Calculated properties

Crystal & Symmetry & Method & Remark & Result & lab value \\
\hline
UMoO6 & P21/c & r²SCAN & - & energy above the hull (EAH) 0.0 meV per atom; energy of cohesion 6.20 eV per atom; calculated density 5.37 g cm⁻³; E$_{form}$ (SOC) -2.696 eV per atom & formation enthalpy = -1972 kJ/mol (at 298 K, by scanning calorimetry of its decomposition) \\
Sr$_2$SnO$_4$ & P4$_2$/ncm & r²SCAN & - & energy above the hull (EAH) 0.0 meV per atom; energy of cohesion 5.24 eV per atom; calculated density 5.71 g cm⁻³; E$_{form}$ (SOC) -2.639 eV per atom & - \\
FeMoTe$_2$ & P3m1 & r²SCAN+rVV10 & - & energy above the hull (EAH) 174 meV per atom; energy of cohesion 4.04 eV per atom; calculated density 7.28 g cm⁻³; E$_{form}$ (SOC) -0.047 eV per atom & - \\
CeCmBr$_6$ & Amm2 & r²SCAN+rVV10 & - & energy above the hull (EAH) 6 meV per atom; energy of cohesion 4.29 eV per atom; calculated density 6.04 g cm⁻³; net magnetic moment 0.00 μB per formula unit & - \\
C$_{20}$H$_{11}$Cl$_2$F$_3$N$_4$ & P$\bar{1}$ & r²SCAN+rVV10 & - & energy above the hull (EAH) 364 meV per atom; energy of cohesion 5.22 eV per atom; calculated density 1.55 g cm⁻³ & - \\
TlTmSnBr$_6$ & P312 & r²SCAN+rVV10 & 4f levels left out & energy above the hull (EAH) 33 meV per atom; calculated density 4.98 g cm⁻³; E$_{form}$ (SOC) -1.389 eV per atom & - \\
AcCoN$_3$ & C2/m & r²SCAN & - & energy above the hull (EAH) 0.0 meV per atom; energy of cohesion 5.09 eV per atom; calculated density 6.49 g cm⁻³; E$_{form}$ (SOC) -0.567 eV per atom & - \\
La$_3$AgSiSe$_7$ & P6$_3$ & r²SCAN & - & energy above the hull (EAH) 0.0 meV per atom; energy of cohesion 4.76 eV per atom; calculated density 5.85 g cm⁻³ & - \\